compound	conventional cell volume (measured) [Å³]
In2Te5 (C2/c, Z = 12, diffraction)	2956
BiCoO3 (tetragonal, P4mm, Z = 1)	65.68
LiNiO2 (layered, hexagonal, R-3m, hexagonal axes, 12 atoms per cell)	101.9
Si (P63/mmc, 8 atoms per cell, synchrotron X-ray diffraction)	160.5
SnH8C4O2Cl2 (P21/c, Z = 4, 298 K, diffraction)	871.3
ZnTe (F-43m, 8 atoms per cell)	227.1
CePdSi3 (I4mm, Z = 2)	180.6
CrSe (NiAs type, P63/mmc, 4 atoms per cell, given for 50-53.5 at% Se)	70.6
YCo2 (cubic Laves phase (C15), Fd-3m, 24 atoms per cell, X-ray diffraction)	376.8
AgI (wurtzite, P63mc, 4 atoms per cell, X-ray diffraction)	137.4
BaZrO3 (cubic perovskite, Pm-3m, 5 atoms per cell, single crystal XRD)	73.03
Na4BeAlSi4ClO12 (I-4, 46 atoms per cell, 293 K, diffraction)	662.4